Computed values

Boltzmann equation in r2SCAN, with Mg's mass set to 114.8 gives wolframite-type MgWO4 in P2/c (temperature: 300, grain: 20, mass of: Mg, mass: 114.8) a share of the lattice thermal conductivity that is tunnelling between modes at 300 K by the Boltzmann equation in r2SCAN, with one element's mass changed of 4.00 %, a share of the heat-carrying phonons' scattering that is by four-phonon collisions at 300 K by the Boltzmann equation in r2SCAN, with one element's mass changed of 5.0 %, a free path beyond which half of the heat is carried at 300 K by the Boltzmann equation in r2SCAN, with one element's mass changed of 26.5 nm, a lattice thermal conductivity along a at 300 K by the Boltzmann equation in r2SCAN, with one element's mass changed of 6.72 W/(m K), a lattice thermal conductivity along b at 300 K by the Boltzmann equation in r2SCAN, with one element's mass changed of 4.81 W/(m K) and a lattice thermal conductivity along c at 300 K by the Boltzmann equation in r2SCAN, with one element's mass changed of 10.17 W/(m K). DFT (r2SCAN) gives SrIrF6 (strontium iridium fluoride) in #12 a magnetic moment of 0.12 μB/atom. DFT (r2SCAN) gives intermetallic BaMgPd in #129 a bulk modulus of 24 GPa. DFT (r2SCAN) predicts that terbium orthovanadate in #141 (remark: without LO-TO splitting) has a highest zone-center phonon of 915 cm-1. Experiment gives TbVO4 (I41/amd) a highest zone-centre phonon of 885 cm⁻¹ (Raman). DFT (r2SCAN) predicts that intermetallic LaScAgIn in #216 has a plasma frequency of 2.47 eV, a rms Fermi velocity of 2.74 ×10⁵ m/s and a resistivity times mean free path of 24.1 ×10⁻¹⁶ Ω m². DFT (r2SCAN) predicts that ordered CuIn0.5Al0.5Se2 in #121 has an isochoric specific heat at 298 K of 0.320 J/(g K). r2SCAN+U predicts that MgFe3Cr8O16 (magnesium iron chromium oxide) in #115 (remark: without LO-TO splitting) has a highest zone-center phonon of 681 cm-1. DFT (r2SCAN) predicts that NiPd3P2 (nickel palladium phosphide) in #72 has a volume of 14.1 Å³/atom. DFT (r2SCAN) predicts that HfMn3B2 (hafnium manganese boride) in #191 has a calculated band gap with spin-orbit coupling of 0.00 eV. DFT (r2SCAN) predicts that Ir3AuZn4 in I4/mmm has a field gradient Vzz (Zn) of -2.01 ×10²¹ V/m², a field gradient's asymmetry (Zn) of 0.60, a quadrupole coupling size (Zn) of 5.94 MHz and a highest NQR line (Zn) of 1.68 MHz. DFT (r2SCAN) predicts that titanyl fluoride in #20 has an electron effective mass of 7.20 m_e. DFT (r2SCAN) gives Li5Zn2Ni3In5O15 in #63 a magnetic moment of 0.00 μB/atom. HSE03 predicts that Y4SnWS2 (yttrium tin tungsten sulfide) in #10 has a density of states within about 0.2 eV of the Fermi level of 0.455 states/eV per atom. DFT (r2SCAN) gives Nb2W3Mo2 in R-3m a width of hyperbolic range of 0.00 eV and a mean interband ε2 from 800 to 2500 nm of 38. r2SCAN+U gives Cr2PaTiO8 (chromium protactinium titanium oxide) in #119 a formation energy of -2.73 eV/atom. DFT (r2SCAN) gives Nb2FeNi9 in P4/mmm a magnetisation of 0.40 T and a spin polarisation at Fermi level of -14 %. DFT (r2SCAN) gives intermetallic Sc3MgNi4 in #166 a width of hyperbolic range of 0.00 eV and a mean interband ε2 from 800 to 2500 nm of 20. DFT (r2SCAN) predicts that CCTO (calcium copper titanium oxide) has a largest atomic moment of 0.64 μB, a magnetisation of 0.00 T and a lead of parallel spins over the best other order of -6 meV per magnetic atom. Experimentally, it has an ordered moment of 0.796 μB (for Cu, at 2 K, by neutron diffraction, on a single crystal). DFT (r2SCAN) predicts that a neutral Mg vacancy in SrMg2N2 in P-3m1 (Mg-rich) has a unrelaxed formation energy of 5.53 eV and a change of net moment of 2 μB. DFT (r2SCAN) gives CuAlW2O8 in P2/c a cohesive energy with spin-orbit coupling of 6.04 eV/atom. r2SCAN+U gives rhodonite (manganese(II) metasilicate) in #2 an energy above hull of 0.0 meV/atom and a density of 3.74 g/cm³. When it is measured, the density is 3.72 g/cm³ (298 K). DFT (r2SCAN) gives Cu6AlSi (copper aluminum silicide) in #187 a density of 7.65 g/cm³, an energy above competing phases of 25 meV/atom, a cohesive energy of 4.07 eV/atom and a states at Fermi level of 0.30 per eV per atom. DFT (r2SCAN) predicts that Th2Ni17 in P63/mmc has a formation energy of -0.21 eV/atom. DFT (r2SCAN) gives Heusler Au2ZrIn in Fm-3m (no spin) a volume of 19.4 Å³/atom. As measured, Au2ZrIn (Fm-3m) has a volume of 19.05 Å³/atom (diffraction).